Simulation summary

| Crystal | Space group | System | measured | Theory | Result |
|---|---|---|---|---|---|
| antifluorite sodium selenide | Fm-3m | F dopant on a Se site (FSe) | - | DD-RSH-CAM | (+/0) charge transition level above the VBM 3.44 eV; (+/0) charge transition level below the CBM 0.85 eV; (0/-) charge transition level above the VBM 4.14 eV; (0/-) charge transition level below the CBM 0.16 eV |
| CaMg5Bi4 | P-3m1 | - | - | r2SCAN+rVV10 | formation energy relative to the convex hull 1 meV per atom; E_coh 2.65 eV per atom; density ρ 5.78 g/cm3; ΔHf (incl. SOC) -0.475 eV per atom |
| Sc4Au3Ga | R-3m | - | - | r2SCAN | plasma energy ħω_p 4.38 eV; root-mean-square Fermi velocity 4.87 ×10⁵ m/s; ρ0 × λ 13.1 ×10⁻¹⁶ Ω m²; ωp,min 3.81 eV; maximum Drude plasma frequency 4.64 eV; ρλ product along the best axis 11.8 ×10⁻¹⁶ Ω m² |
| Mg2AgInSe4 | I-42m | at 1 GPa | - | r2SCAN | lowest zone-center optical phonon frequency (negative if imaginary) 43.91 1/cm; average ε∞ 5.597; zero-frequency electronic refractive index (directional average) 2.366 |
| W8Cr | I4/mmm | - | - | r2SCAN | bare conduction-electron plasma energy Ep 6.60 eV; minimum unscreened ħω_p over polarizations 6.53 eV; lowest bulk plasmon energy 10.48 eV; opaque-surface solar absorptance α_sol 38 %; luminous transmittance of a 10 nm thick film 17 %; hyperbolic spectral bandwidth Δ(ħω) 0.00 eV |
| perovskite KZnF3 | Pm-3m | - | bulk modulus = 80 GPa (adiabatic) | r2SCAN | compression modulus 85 GPa |
| film of ThNiSn (110) on Sb2S3 (100) | - | - | - | r2SCAN+rVV10 with HSE06 band edges | VBO (ThNiSn relative to Sb2S3) 1.24 eV; CBO (ThNiSn relative to Sb2S3) -0.31 eV |
| Y6Sb3As2Se | C2/m | 121Sb Mössbauer spectrum | - | r2SCAN+rVV10 | mean isomer shift δ with respect to InSb 1.56 mm/s |